We ran PET-OMAD-S (machine-learned potential) on MgZnSe2 [P3m1, No. 156] (remark: without LO-TO splitting) and found that its maximum zone-center phonon frequency (no LO-TO splitting) is 288 cm⁻¹.
We ran r²SCAN+rVV10 on PbI2 [P-62m] (remark: without LO-TO splitting) and found that its maximum zone-center phonon frequency (no LO-TO splitting) is 120 cm⁻¹. Measurements on PbI2 (layered hexagonal, P-3m1) find a highest zone-centre phonon of 94.1 cm⁻¹ (film, 300 K, Raman).
When NbO [Pm-3m] (at 6 GPa) is calculated with GGA-PBEsol (remark: without LO-TO splitting), the maximum zone-center phonon frequency (no LO-TO splitting) is 539 cm⁻¹.
When huntite-type HoGa3(BO3)4 is calculated with r²SCAN (remark: without LO-TO splitting), the maximum zone-center phonon frequency (no LO-TO splitting) is 1323 cm⁻¹.
We ran PET-OMAD-S (machine-learned potential) on half-Heusler NbFeBi [F-43m, No. 216] (remark: without LO-TO splitting) and found that its maximum zone-center phonon frequency (no LO-TO splitting) is 248 cm⁻¹.
When SrZn2As2 [P-3m1, No. 164] is calculated with PET-OMAD-S (machine-learned potential) (remark: without LO-TO splitting), the maximum zone-center phonon frequency (no LO-TO splitting) is 196 cm⁻¹.
When CdZnS2 [P-4m2] is calculated with PBE+D3(BJ) (remark: without LO-TO splitting), the maximum zone-center phonon frequency (no LO-TO splitting) is 308 cm⁻¹.
When AlB2-type NbB2 is calculated with PET-OMAD-S (machine-learned potential) (remark: without LO-TO splitting), the maximum zone-center phonon frequency (no LO-TO splitting) is 764 cm⁻¹.